{"compound": "Ag2Cl6HgPb", "space_group": "R-3", "system": "ISPIN = 1", "method": "r2SCAN+rVV10", "mass per unit volume [g/cc]": 5.31, "energy of cohesion [eV atom⁻¹]": 2.71}
{"compound": "NRuV", "space_group": "P4/nmm", "method": "PET-OMAD-S (machine-learned potential)", "atomic volume [Å³/atom]": 10.2}
{"compound": "BCErNi", "space_group": "P4/nmm", "method": "r2SCAN meta-GGA", "remark": "4f moments left out", "magnetic moment per atom [μB per atom]": 0.00}
{"compound": "cinnabar (HgS)", "space_group": "P3221", "method": "r2SCAN meta-GGA", "formation energy [eV atom⁻¹]": -0.24, "experiment": "formation enthalpy = -58.2 kJ/mol (α (cinnabar), 298 K)"}
{"compound": "wulfenite (lead molybdenum oxide)", "space_group": "I41/a", "method": "HSEsol", "atomic volume [Å³/atom]": 14.6, "experiment": "volume = 14.90 Å³/atom (diffraction)"}
{"compound": "Mg3PbS4", "space_group": "Pm-3m", "method": "MACE-MPA-0 (machine-learned potential)", "formation energy [eV atom⁻¹]": -1.04}
{"compound": "GaIn3P4", "space_group": "I-42m", "method": "HSE06 hybrid DFT", "computed E_gap [eV]": 1.61, "experiment": "In0.75Ga0.25P (P63mc): band gap = 1.6 eV (nanostructure, 10 K, photoluminescence assigned to band-to-band emission)"}
{"compound": "NiRhTi2", "space_group": "P4/mmm", "method": "MACE-MPA-0 (machine-learned potential)", "atomic volume [Å³/atom]": 14.3}
{"compound": "Lu3Br8", "space_group": "P-3m1", "method": "r2SCAN+rVV10", "mass per unit volume [g/cc]": 5.77, "energy above the lowest-energy combination of other phases [meV/atom]": 75, "energy of cohesion [eV atom⁻¹]": 4.25, "Fermi-level density of states [per eV per atom]": 0.34}
{"compound": "HgN5Si2Ti2", "space_group": "P-3m1", "method": "r2SCAN+rVV10", "formation energy [eV atom⁻¹]": -1.37}
{"compound": "Al3S4", "space_group": "Fd-3m", "system": "neutral missing S atom, 56 atoms per supercell", "method": "AM05", "DOS within ~0.4 eV of EF [states/eV per atom]": 0.200}
{"compound": "C6Ca", "space_group": "R-3m", "method": "r2SCAN meta-GGA", "shear modulus G [GPa]": 112, "Young's modulus E [GPa]": 276}
{"compound": "AlBAs2", "space_group": "P-4m2", "system": "+2% biaxial strain in the (001) plane", "method": "PBEsol+SOC", "electron effective mass m* [mₑ]": 0.54}
{"compound": "F6LuRbTl2", "space_group": "P21/c", "method": "DFT (PBE)", "atomic volume [Å³/atom]": 21.5}
{"compound": "tetragonal calcium dicarbide", "system": "+1.5% axial strain in the [110] direction", "method": "DFT (PBEsol)", "minimum optical phonon frequency ω_min at the Γ point (imaginary modes negative) [cm-1]": 208.0}
{"compound": "C3IN", "space_group": "P21/m", "method": "r2SCAN+rVV10", "magnetic moment per atom [μB per atom]": 0.00}